1. tetragonal KTaN₂ in I4̄2d: DFT-LDA (remark: doubtful: it includes the strain energy of another functional's geometry) ΔEf -1.14 eV per atom
2. Ca4TeSBr2 in P2/m: DFT-LDA ΔEf -1.82 eV per atom
3. tetragonal Ag₄ZrTe₄ in I4̄2m: vdW-DF-C09 (remark: doubtful: it includes the strain energy of another functional's geometry) ΔEf -0.16 eV per atom
4. LiAl(PO4)(OH) in P-1: HSE06+D3 ΔEf -2.52 eV per atom
5. La6C2N in C2/m: r2SCAN+rVV10 ΔEf -0.50 eV per atom
6. monoclinic TaWZr₂C₄ in P2/m: HSE06 hybrid DFT ΔEf -0.71 eV per atom
7. monoclinic FrReCl₆ in C2/c: r2SCAN+rVV10 ΔEf -1.30 eV per atom
8. orthorhombic Li₂Ti₃O₆ in Fddd: DFT (PBEsol) ΔEf -2.84 eV per atom
9. rhombohedral As₂TeSe₂ in R3̄m: r2SCAN+rVV10 ΔEf -0.02 eV per atom
10. tetragonal Hg₂SnSiAs₄ in I4̄: HSE06 hybrid DFT ΔEf -0.07 eV per atom
11. B2 NiGa in Pm3̄m: PBE0 ΔEf -0.45 eV per atom; vs measured: formation enthalpy -89.81 kJ/mol, or -0.4654 eV/atom (powder, 298 K, direct synthesis calorimetry)
12. La3NbO4S3 in Pna21: r2SCAN meta-GGA ΔEf -3.02 eV per atom
13. tetragonal Cs₂SeI₄ in I4/mmm: DFT (PBEsol) ΔEf -1.08 eV per atom
14. orthorhombic Hf₂ZrTaW₄Si₄ in Amm2: HSE06 hybrid DFT ΔEf -0.41 eV per atom
15. monoclinic Cu₂PuO₂(PO₄)₂ in C2/m: r2SCAN+U ΔEf -2.19 eV per atom
16. hexagonal RbMo₃Se₃ in P6₃/m: r2SCAN meta-GGA ΔEf -0.85 eV per atom